Calculated properties

BaGa2Al2 (I4/mmm) by DFT (r2SCAN) -> colour CIELAB (L*) 82, colour CIELAB (a*) -2, colour CIELAB (b*) -1, colour CIELAB (C*) 3
Na4CrIr3S8 (R-3m) by hybrid DFT (HSE06) -> calculated band gap with spin-orbit coupling 2.05 eV
cubic In2Ge2O7 by hybrid DFT (HSE06) -> volume 10.4 Å³/atom; vs expt.: In2Ge2O7 (C2/m): volume 12.54 Å³/atom (diffraction)
ScAl4N5 (I-4m2, #119) by r2SCAN+rVV10 (remark: doubtful: it includes the strain energy of another functional's geometry) -> formation energy -1.70 eV/atom
Y2NiTe (R3m) by r2SCAN+rVV10 -> permittivity at 633 nm (ε1) 4.3, permittivity at 633 nm (ε2) 10
Ta5RhPt4 (P4/mmm), (101) surface, 11.1 Å film by r2SCAN+SOC -> calculated band gap 0.00 eV
defect chalcopyrite ZnGa2Se4 (I-4), Li on Zn's site by r2SCAN with HSE06 band edges (remark: further charges may be stable) -> emission width at 300 K (electron capture at charge 0) 0.35 eV
VCr3Al2 (P4mm, #99) by DFT (r2SCAN) -> interband ε2 (0.5 eV) 10, interband ε2 (0.75 eV) 16, interband ε2 (1 eV) 17, interband ε2 (1.25 eV) 21, interband ε2 (1.5 eV) 22, interband ε2 (2 eV) 22
CaPdO3 (P21/m, #11) by hybrid DFT (HSE06) -> calculated least direct gap 2.26 eV, calculated band gap with spin-orbit coupling 1.77 eV
AgPtSbO6 (P-31c) by hybrid DFT (HSE06) -> sizes of the largest moments within atomic spheres (Ag) 0.69 μB, sizes of the largest moments within atomic spheres (O) 0.14 μB
Ca2Cu5Zn12 (R-3m) by DFT (r2SCAN) -> interband ε2 (3 eV) 9.3, interband ε2 (5 eV) 5.1
ilmenite-type TlSbO3, mobile electrons by r2SCAN + spin-orbit coupling -> Seebeck coefficient at 900 K (doping 1e+18 per cm³) -746 μV/K, Seebeck coefficient at 900 K (doping 1e+19 per cm³) -547 μV/K, Seebeck coefficient at 900 K (doping 1e+20 per cm³) -349 μV/K, Seebeck coefficient at 900 K (doping 1e+21 per cm³) -156 μV/K
Sr4Ti3MoO12 (C2/m, #12) by r2SCAN+U -> field gradient Vzz (Mo) -10.7 ×10²¹ V/m², field gradient's asymmetry (Mo) 0.00, quadrupole coupling size (Mo) 5.71 MHz, highest NQR line (Mo) 1.71 MHz
CaPdP (I41md, #109) by DFT (r2SCAN) -> unscreened plasma energy of free electrons 4.17 eV, least unscreened plasma energy over polarisations 3.89 eV, width of clear window above plasmon 0.00 eV, sunlight absorbed by an opaque piece 50 %, daylight through a 10 nm film 36 %
Sr3Fe2(SeO3)6 (R-3c, #167), at 600 K by r2SCAN+U -> lattice thermal conductivity (a) 1.4 W/(m K), lattice thermal conductivity (b) 1.4 W/(m K), lattice thermal conductivity (c) 1.2 W/(m K)
InV2O5 (Cmcm, #63) by r2SCAN+U -> mean Bader charge (In) 1.97 e, mean Bader charge (V) 2.09 e, mean Bader charge (O) -1.23 e
Sr3BiAs (Pmmn, #59), mobile electrons by r2SCAN + spin-orbit coupling (remark: The undoped crystal's own electrons and holes change the coefficient by 10 μV/K or more up to 10¹⁸ per cm³ at 900 K, and the second set's often at heavier doping and lower temperature too. Those values hang on the gap, and on giving electrons and holes the same relaxation time. r2SCAN usually makes a gap too narrow. HSE06 gives these bands a gap of 0.89 eV) -> Seebeck coefficient at 300 K (doping 1e+18 per cm³) -428 μV/K, Seebeck coefficient at 300 K (doping 1e+19 per cm³) -239 μV/K, Seebeck coefficient at 300 K (doping 1e+20 per cm³) -117 μV/K, Seebeck coefficient at 300 K (doping 1e+21 per cm³) -78 μV/K
TlPd2S3 (P-3m1) by DFT (r2SCAN) -> nearest neighbours (Pd–S) 2.36 Å, nearest neighbours (Tl–Pd) 3.09 Å
Zr2NiGa2 (C2/m, #12) by DFT (r2SCAN) -> mean Bader basin volume (Zr) 15.6 Å³, mean Bader basin volume (Ni) 16.4 Å³, mean Bader basin volume (Ga) 19.2 Å³
ScZrCu2 (Cmcm, #63) by DFT (r2SCAN) -> states at the Fermi level per eV per atom of its element (Sc 3d) 0.66, states at the Fermi level per eV per atom of its element (Zr 4d) 1.05, states at the Fermi level per eV per atom of its element (Cu 3d) 0.092
Nd2Cu2Hg (P4/mbm) by DFT (r2SCAN) -> density 9.11 g/cm³, energy above competing phases 37 meV/atom, states at Fermi level 0.79 per eV per atom
amorphous As45Ge20Se35 by r2SCAN+rVV10 (remark: a learned potential made the glass) -> mean Born charge (As) 0.22 e, mean Born charge (Ge) 2.13 e, mean Born charge (Se) -1.46 e
PrCuIn (P-62m, #189) by DFT (r2SCAN) -> reflectance (450 nm) 48 %, reflectance (550 nm) 54 %, reflectance (633 nm) 52 %, reflectance (650 nm) 51 %
TlTeF5 (Pnma, #62) by r2SCAN + spin-orbit coupling -> valence spin splitting 0.00 meV, valence spin splitting coefficient α 0.00 eV Å, conduction spin splitting 0.00 meV, conduction spin splitting coefficient α 0.00 eV Å
SrNiCuSi (P-3m1, #164) by DFT (r2SCAN) -> bulk modulus 78 GPa
Hf2Co2In (Immm, #71) by DFT (r2SCAN) -> log moment slope with log volume 3.07, hydrostatic bulk modulus 140 GPa
Ca2MnIr4Ge3 (P-4m2, #115) by DFT (r2SCAN) -> net magnetic moment 0.00 μB/atom
P63/mmc V2AlC(0001) covered by P4/nmm ZrSiSe(001) by r2SCAN+rVV10 -> work of separation 2.68 J/m², shortest distance across 2.45 Å, contact potential 0.00 eV
YNbO4 (I41/amd, #141) by DFT (r2SCAN) -> volume 14.6 Å³/atom; vs expt.: YNbO4 (C2/c): volume 12.36 Å³/atom (diffraction)
Eu3Rh4Al12 (P63/mmc, #194) by DFT (r2SCAN) -> field gradient Vzz (Eu) 14.6 ×10²¹ V/m², field gradient's asymmetry (Eu) 0.16, quadrupole coupling size (Eu) 319 MHz, highest NQR line (Eu) 95.1 MHz
HfZrSi2 (Amm2), on the lattice of HfZrGa2 by hybrid DFT (HSE06) -> calculated band gap 0.00 eV
CrRh4Pt4 (I4/mmm) by DFT (r2SCAN) -> calculated band gap with spin-orbit coupling 0.00 eV